C₂H₇N₄SBr [#2] | r2SCAN+rVV10 | cell volume per atom 10.8 A^3/atom [measured: volume 11.47 Å³/atom (295 K, diffraction)]
Cs3TmSc2Te6 [C2/m] | r2SCAN+rVV10 shifted to the HSE06 gap | refractive index at 589 nm normal to the ab plane 2.74 | RI at 589 nm (along b) 3.11 | refractive index along the a axis at 589 nm 3.11
ZnPdIrZr [#119] | r²SCAN | density of states at the Fermi level with spin-orbit coupling 0.30 per eV per atom
Pu₃NaRb₄O₈ [#166] | r²SCAN | μ_0M_s 0.53 T | degree of spin polarisation at the Fermi energy 100 %
ZrS [#129] | G0W0@r2SCAN | hot-electron lifetime at 2 eV (G0W0) 4.4 fs | λ_IMFP of electrons at an energy of 2 eV (G0W0) 2.1 nm | λ_IMFP of electrons at an energy of 5 eV (G0W0) 0.7 nm | τh at 2 eV (G₀W₀) 3.0 fs | hole IMFP at 2 eV (G0W0) 1.4 nm
ZnAu₆Hf [#12] | r²SCAN | imaginary dielectric function ε2 (interband only) at 0.5 eV 62 | imaginary dielectric function ε2 (interband only) at 0.75 eV 44 | imaginary dielectric function ε2 (interband only) at 1 eV 40 | imaginary dielectric function ε2 (interband only) at 1.25 eV 40 | imaginary dielectric function ε2 (interband only) at 1.5 eV 33 | imaginary dielectric function ε2 (interband only) at 2 eV 23
AuLa₂Se [#63] | r2SCAN+rVV10 | La 5d partial density of states at the Fermi level per eV per La atom 0.78 | La 4f partial density of states at the Fermi level per eV per La atom 0.11 | Au 5d partial density of states at the Fermi level per eV per Au atom 0.056 | Se 4p partial density of states at the Fermi level per eV per Se atom 0.063
Zr₂HfB₆ [#191] | PBEsol + SOC | (1/ρ)(dρ/dT) at 300 K 0.52 % per K | volume resistivity at 77 K 0.29 μΩ·cm | 8 nm wire resistivity at 300 K along the best of three axes 28 μΩ·cm | current-weighted electron mean free path at 300 K 48 nm | τ_Drude (300 K) 50 fs | electronic thermal conductivity from the Wiedemann–Franz law at 300 K 150 W/mK
RbGdBeSe3 [Cmcm] | r2SCAN+rVV10 | largest on-site spin moment (sphere-integrated) 6.97 μ_B | stabilization energy of the best altermagnetic state over the best competing magnetic state -1.1 meV per magnetic atom
SrHg4F10 [I4/m] | r2SCAN shifted to the HSE06 gap | n(0) 1.70 | high-frequency relative permittivity 2.90 | index of refraction n for 589 nm light 1.73 | optical anisotropy Δn in the long-wavelength limit 0.000 | birefringence value (Δn) at λ = 589 nm 0.000 | Abbe number Vd 34
Zr3Fe2Cu [P4/mmm] | r²SCAN | formation energy -0.04 eV/atom
Sn₂Pd₃Y [#194] | r²SCAN | bulk modulus K 118 GPa